Calculated properties

r2SCAN predicts that CrCoPt2 (P4/mmm) has a density of 14.92 g/cm³, an E_coh of 5.17 eV per atom and a D(EF) of 0.59 per eV per atom.
LDA gives trigonal antimony(III) iodide a theoretical band-gap energy of 1.92 eV. Experiment gives SbI3 (R-3) a band gap of 2.1 eV (single crystal, 295 K, optical absorption).
r2SCAN predicts that CaBe2Ge2-type LaIr₂Si₂ has a density of 10.93 g/cm³, an energy above the lowest-energy combination of other phases of 23 meV atom⁻¹, an E_coh of 6.61 eV per atom and a D(EF) of 0.54 per eV per atom.
PBEsol predicts that Ti₃O₃N₂ (#63) has a clamped-ion dielectric permittivity ε(∞) of 8.66, a min ω_opt(Γ) of 128 1/cm, a frequency of the highest optical mode at the Γ point (LO–TO splitting included) of 817 1/cm, a static birefringence of 2.82 and a wavenumber of the lowest infrared-active vibration of 128 1/cm.